BaTaNbF6 (space group P312) | DFT-PBEsol | mean atomic volume 15 Å³ per atom
CaPb<sub>2</sub>Te<sub>2</sub>Se (space group Immm) | PET-OMat-S (machine-learned potential) | mean atomic volume 33 Å³ per atom
Mn2O3F (space group C2) | r2SCAN+U | mean atomic volume 10 Å³ per atom
Ti<sub>2</sub>SnN (space group R-3m) | rVV10 | mean atomic volume 15 Å³ per atom
Be<sub>2</sub>(BO<sub>3</sub>)F (space group R-3c) | DFT (r2SCAN) | mean atomic volume 10 Å³ per atom [lab value: volume = 10.16 Å³/atom (153 K, diffraction)]
KVPO<sub>4</sub>·H<sub>2</sub>O (space group Pmn2<sub>1</sub>) | r2SCAN+U | mean atomic volume 11 Å³ per atom
Ga<sub>1.75</sub>Sc<sub>0.25</sub>O<sub>3</sub> (space group C2/m), random solid solution | DFT (r2SCAN) | mean atomic volume 11 Å³ per atom
SbKrF7 (space group P21/c) | r2SCAN+rVV10 | mean atomic volume 16 Å³ per atom